Calculated properties

As measured, unstrained Na2S (Fm-3m) has a volume of 23.39 Å³/atom (diffraction). At the rVV10 level, antifluorite Na2S (Fm-3m) (-2% biaxial strain in the (001) plane) shows a volume of 22.4 Å³/atom.
According to DFT (r2SCAN), Ca2ScNbO6 (P21/c) has a calculated band gap of 3.84 eV.
According to DFT (r2SCAN), Re₆CoGe (P6̄m2, No. 187) has a formation energy of 0.13 eV/atom.
According to DFT (r2SCAN), antiperovskite Sr3SbN (Pm-3m) has an electronic permittivity of 8.19.
According to DFT (PBEsol), K3Sb (P63/mmc) (remark: doubtful) has a hole mass (harmonic mean over directions) of 1.319 m_e.
At the DFT (PBE) level, ordered Cd₀.₅Zn₀.₅SiAs₂ (I4̄2m, No. 121) shows a volume of 23.5 Å³/atom.
In the lab, BaSe (Fm-3m) shows a band gap of 3.58 eV. At the DFT (PBEsol) level, B1 barium monoselenide shows a calculated band gap of 1.84 eV.
According to DFT (LDA), HgAg₃ (Pm3̄m, No. 221) has a lowest optical phonon at the zone centre (negative if imaginary) of 91.67 cm⁻¹.
According to PBE+D3(BJ), a sheet of 4H-stannic sulfide (P6₃mc, No. 186) (4-layer stack) has a cleavage energy of 0.33 J/m2.
At the DFT (r2SCAN) level, LaIrSn (P6̄2m, No. 189) shows a density of 10.80 g/cm³, an energy above competing phases of -72 meV/atom, a cohesive energy of 5.66 eV/atom and a states at Fermi level of 0.70 per eV per atom.
According to DFT (r2SCAN), Mg₂NbBO₆ (Pnma, No. 62) has a formation energy of -2.94 eV/atom.
At the the Bethe-Salpeter equation (on r2SCAN's bands) level, Y₂NbO₄N (Pnma, No. 62) shows a binding energy of the lowest singlet exciton by the Bethe-Salpeter equation of 0.859 eV, a height of the first bright exciton above the lowest singlet of 2 meV, a separation of the lowest singlet from the first that isn't dark of 2 meV, a total oscillator strength of the first bright exciton of 2.81 per nm³, a best-polarised oscillator strength of the first bright exciton of 8.4 per nm³ and a height of the lowest singlet exciton above the lowest triplet of 97.5 meV.
According to DFT (PBE), Pt₃BBi (P4mm, No. 99) has a formation energy of -0.17 eV/atom.
At the r2SCAN+rVV10 level, strontium diazide (Sr(N₃)₂) (C2/c, No. 15) shows a magnetic moment of 0.00 μB/atom.
At the PBEsol+DMFT at 600 K with a fixed double counting level, YNi2O4 (I41/a) (double counting: fixed, kelvin: 600) shows a magnetic ions' share of the states at the poorer edge of the gap by DMFT, taken as 0 if there is no gap or a wide band sets it of 0.0 %.
According to DFT (r2SCAN), cesium heptafluoroxenate(VI) (CsXeF₇) (P2₁3, No. 198) has a magnetic moment of 0.00 μB/atom.
According to DFT (PBE), Na₃NbSe₄ (Pmn2₁, No. 31) has a volume of 33.2 Å³/atom.
At the hybrid DFT (HSE06) level, GaIBr₂Cl₂ (P2/c, No. 13) shows a calculated least direct gap of 2.91 eV.
At the DFT (PBE) level, AuLi₅Cl₆ (R3, No. 146) (remark: doubtful) shows a hole mass (harmonic mean over directions) of 2.474 m_e.
According to r2SCAN+U, NaFeF4 (P-1) has a magnetic moment of 0.28 μB/atom.
At the r2SCAN+rVV10 level, Li₂C₈(CO₃) (P6̄, No. 174) shows a formation energy of -0.84 eV/atom.
At the DFT (r2SCAN) level, In₆Sb₅N (P31m, No. 157) ((0001) biaxial strain, ε = -3.6%) shows a volume of 29.3 Å³/atom.
At the EAM (force field) level, CoAl₃ (P4/mmm, No. 123) shows an elastic constant C44 of 46.99 GPa and a Poisson's ratio (Hill average) of 0.310.
At the PBEsol+DMFT at 600 K level, jacobsite (manganous ferrite) (double counting: following, kelvin: 600) shows a magnetic ions' share of the states at the poorer edge of the gap by DMFT, taken as 0 if there is no gap or a wide band sets it of 42 %.